## (100) NdCoSi3 surface (I4mm), NdCoSi3-terminated, with NdCoSi3 beneath
DFT-r2SCAN results
tensile surface stress averaged over directions: 2.1 N/m

## B19 TiPt (Pmma)
OFR2 results
lattice constant a: 4.590 Å
lattice constant b: 2.745 Å
lattice constant c: 4.827 Å
experiment: a = 4.55 Å (powder, X-ray diffraction, on the paper's own axes)

## Hf3Zn3N (Fd-3m), at a temperature of 600 K
DFT-r2SCAN results
cubic forces at classical thermal displacements percent of harmonic: 20
four phonon percent of heat carrying phonons scattering: 10
tunnelling percent of conductivity: 13

## As2Te2S (R-3m)
r²SCAN+rVV10 results
volume: 25.6 Å³/atom

## orthorhombic antimony selenide (100) covered by cubic cadmium sulfide (110)
r²SCAN+rVV10 with HSE06 band edges results
valence offset (film less substrate): -0.58 eV
conduction offset (film less substrate): 0.19 eV
experiment: the interface of CdS with Sb2Se3: conduction band offset = 0.01 eV (Sb2Se3's edge is the higher, film, from valence band offset and separately derived band gaps, HAXPES Kraut method)

## TiTa2Te4Se2 (P3m1)
r²SCAN+rVV10 results
electrons per atom (filled shells, Ti 3d): 2.6
band centre from the Fermi level (filled shells, Ti 3d): -2.68 eV
electrons per atom (filled shells, Ta 5d): 4.1
band centre from the Fermi level (filled shells, Ta 5d): -2.29 eV
electrons per atom (filled shells, Te 5s): 1.8
band centre from the Fermi level (filled shells, Te 5s): -11.05 eV

## krypton (P6_3/mmc)
SevenNet-0+D3(BJ) (machine-learned potential) results
remark: without LO-TO splitting
highest zone-center phonon: 45 cm-1

## U2SeS (R-3m)
DFT-r2SCAN results
field gradient Vzz (Se): 1.55 ×10²¹ V/m²
field gradient's asymmetry (Se): 0.29
field gradient Vzz (S): -0.12 ×10²¹ V/m²
field gradient's asymmetry (S): 0.05
quadrupole coupling size (S): 0.204 MHz
highest NQR line (S): 0.102 MHz

## Ba4N2HCl (R-3m)
r²SCAN+rVV10 results
gap slope with pressure: -59.3 meV/GPa
calculated gap slope with log volume: 2.42 eV
calculated least direct gap slope with log volume: 2.22 eV
hydrostatic bulk modulus: 40.8 GPa

## KNa3Au2Bi2 (Pm)
r²SCAN+SOC results
valence spin splitting: 4 meV
conduction spin splitting: 13 meV
conduction spin splitting coefficient α: 0.59 eV Å

## CsAgCeCl6 (P-31c)
DFT-HSE06 results
calculated band gap: 2.09 eV

## RuAu2Zn5 (I4/mmm)
DFT-r2SCAN results
wavelength (dip in reflectance): 480 nm
reflectance (dip in reflectance): 47 %